HgK2Se2 (space group #139) was studied in r2SCAN, where its volume equals 38.0 Å³ per atom.
Within r2SCAN+U, Mn2(CO3)3 (manganese(III) carbonate) (space group #1) is found to have a volume of 12.9 Å³ per atom.
K2NaLaF6 (space group P21/c) was studied in r2SCAN, where its volume equals 17.6 Å³ per atom.
Hf6Co4SiGe5 (space group Cm) was studied in PBEsol, where its volume equals 15.4 Å³ per atom.
Within r2SCAN, Zr32Al4Ga4CN24 (space group #187) (spin polarisation off) is found to have a volume of 14.0 Å³ per atom.
Within r2SCAN+rVV10, C4H8Br2CdN8 (space group #14) is found to have a volume of 11.9 Å³ per atom.
L12 Cu3Ag (space group #221) was studied in WC, where its volume equals 12.8 Å³ per atom.
Sr2CuO3 (distrontium cuprate) (space group #71) (+1.2% (001) biaxial strain) was studied in PBEsol, where its volume equals 14.4 Å³ per atom. In experiments on unstrained Sr2CuO3 (Immm), the volume is 14.54 Å³/atom (diffraction).
CeN (space group Fm-3m) was studied in HSE06, where its volume equals 17.4 Å³ per atom. In experiments on CeN (Fm-3m), the volume is 15.73 Å³/atom (diffraction).
Within r2SCAN+U, V6Ca10O25 (space group #174) is found to have a volume of 14.3 Å³ per atom.
Within r2SCAN, CrB-type AlZr (space group #63) is found to have a volume of 19.6 Å³ per atom.
Within r2SCAN+rVV10, SbAsPCl13 (space group #36) is found to have a volume of 28.1 Å³ per atom.
Within r2SCAN+U, CdV2O9P2 (space group #62) is found to have a volume of 11.8 Å³ per atom. When CdV2O9P2 (Pnma) is measured, the volume is 11.70 Å³/atom (diffraction).
GeSi3C3Sn (space group Cm) (+0.5% biaxial strain in the (010) plane) was studied in SevenNet-0 (machine-learned potential), where its volume equals 13.8 Å³ per atom.
pyrochlore Eu2Pb2O7 was studied in r2SCAN, where its volume equals 14.2 Å³ per atom.
LaTe3 (lanthanum tritelluride) (space group #63) was studied in r2SCAN, where its volume equals 33.4 Å³ per atom.
Within r2SCAN, Mn3Zr (space group #166) is found to have a volume of 16.0 Å³ per atom.
Within PET-OMat-S (machine-learned potential), Ag12Ni3CuNb8 (space group #166) is found to have a volume of 17.0 Å³ per atom.
Within r2SCAN+rVV10, Ti3Ir (space group Immm) is found to have a volume of 15.4 Å³ per atom. As measured, Ti3Ir (Pm-3n) has a volume of 15.71 Å³/atom (diffraction).
MoTaN (space group #129) was studied in WC, where its volume equals 12.3 Å³ per atom. Experiment gives it a volume of 12.34 Å³/atom (diffraction).
ScTaP2 (space group R3m) was studied in r2SCAN, where its volume equals 17.1 Å³ per atom.
Within r2SCAN+rVV10, W4Sn3S11 (space group #147) is found to have a volume of 22.1 Å³ per atom.
Within r2SCAN, AlMn3C2 (space group #194) is found to have a volume of 10.5 Å³ per atom.
Within r2SCAN, AlF3 (aluminium fluoride) (space group #136) is found to have a volume of 10.3 Å³ per atom. Experimentally, AlF3 (R-3c) has a volume of 10.90 Å³/atom (diffraction).
Within r2SCAN, Pd3NiHf3As4 (space group #6) is found to have a volume of 17.4 Å³ per atom.
Within r2SCAN, Ni4Ti3Ge2Si2 (space group #71) (-2% (001) biaxial strain) is found to have a volume of 12.8 Å³ per atom.
Within r2SCAN, Ni4VTa (space group #59) is found to have a volume of 12.1 Å³ per atom.
Within SOGGA, Ga3RhY3Si2 (space group #189) is found to have a volume of 18.4 Å³ per atom.
Within rVV10, Sn3NbSSe7 (space group #156) is found to have a volume of 25.6 Å³ per atom.
Al4Pd5Y (space group #123) was studied in r2SCAN+SOC, where its volume equals 15.5 Å³ per atom.
La3Ni3Ga (space group Cmcm) was studied in r2SCAN, where its volume equals 21.2 Å³ per atom.
Within r2SCAN, Zn7GeS12H12Cl4 (space group #5) is found to have a volume of 18.9 Å³ per atom.